Crystal, Space group, System, Theory, Result, observed
(011)-oriented Ga₂Mg₅Sr surface, No. 71, half a layer of Sr termination above Mg, r2SCAN, E_vac − E_F 2.74 eV, -
AlGa₂Sr, No. 62, -, r2SCAN, color coordinate L* 79; a* -2; CIE b* -2; colour coordinate C* (CIELAB) 3, -
NbAu2, P6/mmm, at 8 GPa, MS-PBEl, mean atomic volume 16.3 A^3/atom, NbAu2 (P6/mmm) at ambient pressure: volume = 16.69 Å³/atom (diffraction)
beta-NaFeO2-type ZnGeN₂, -, -, r2SCAN, net magnetization 0.00 μB/atom, -
PtCoNd₂O₆, No. 14, at 600 K, r2SCAN+U, frequency at which the normalised accumulated lattice thermal conductivity reaches 50% 59 cm⁻¹; frequency at which the normalised accumulated lattice thermal conductivity reaches 90% 160 cm⁻¹, -
ferroelectric NbLiO₃, No. 161, Zr replacing Li, DD-RSH-CAM, "ZPL (h⁺ capture at q = +2) 4.69 eV; lattice reorganization energy λ (h⁺ capture, initial q = +2) 0.73 eV; average phonon energy for hole capture in charge state +2 97 meV; Huang–Rhys factor S (lower bound, hole capture, q = +2) 7.5; classical barrier for nonradiative hole capture in charge state +2 5.35 eV; luminescence band maximum for radiative capture of a hole by the defect with charge +2 3.96 eV", -
NaMo₂P₃O₁₂, No. 5, -, r2SCAN+U and HSE06, clamped-ion dielectric permittivity ε(∞) 3.30; ionic dielectric constant ε_ion 5.27; refractive index 1.82; linear birefringence 0.059; normal-incidence reflectivity from ε_∞ 0.084; clamped-ion polarisability 25.0 Å³ per formula unit, -
InCuSc, No. 157, -, r2SCAN, DOS within ~0.4 eV of E_F 0.434 states/eV per atom, -
Ba₁₀Ge₇O₃, No. 187, -, r2SCAN+rVV10, bandwidth of hyperbolic dispersion 0.17 eV; C* 6; CIELAB lightness 64.1; a* -5; CIE 1976 colour parameter b* -2; lowest principal plasma energy 0.74 eV, -
(110)-oriented AlCd₂AgTe₄ surface, No. 121, "Te termination above 2 Cd and, on the other side, AgAlTe₂ termination above Te", r2SCAN+rVV10, mean E_surf 0.41 J m⁻²; tensile surface stress averaged over both faces and all in-plane directions 0.4 N/m, -
CuEuSb, No. 194, -, r2SCAN+U, mean local plus induced spin moment per Eu atom 6.99 Bohr magnetons, -
Ca₄GdO₁₀B₃, No. 8, -, B3LYP, shear modulus (isotropic average) 45.8 GPa; Young's modulus (isotropic average) 119 GPa; aggregate Poisson's ratio 0.302; C11 169 GPa; C12 62.6 GPa; C13 75.2 GPa, -
In4Ga, P4/nbm, -, r2SCAN, spectral reflectance R(λ) at 450 nm 84 %; spectral reflectance R(λ) at 550 nm 84 %; spectral reflectance R(λ) at 633 nm 83 %; spectral reflectance R(λ) at 650 nm 83 %, -
CdCu₂SiSe₃S, No. 8, "Se antisite on the S site, in the growth that favours it most", r2SCAN with HSE06 band edges, defect formation energy E^f for a mid-gap Fermi level -0.07 eV, -
SnCoCu₂Se₄, No. 121, -, r2SCAN, EFG V_zz (Cu) -0.99 ×10²¹ V/m²; Cu quadrupolar asymmetry parameter η_Q 0.06; modulus of the copper nuclear quadrupole coupling e²Qq/h 5.28 MHz; maximum copper nuclear quadrupole resonance (NQR) frequency 2.64 MHz; EFG V_zz (Co) 1.19 ×10²¹ V/m²; Co quadrupolar asymmetry parameter η_Q 0.04, -
Sr2Au4Ga3Sb, P-4m2, -, r2SCAN, formation energy per atom -0.61 eV/atom, -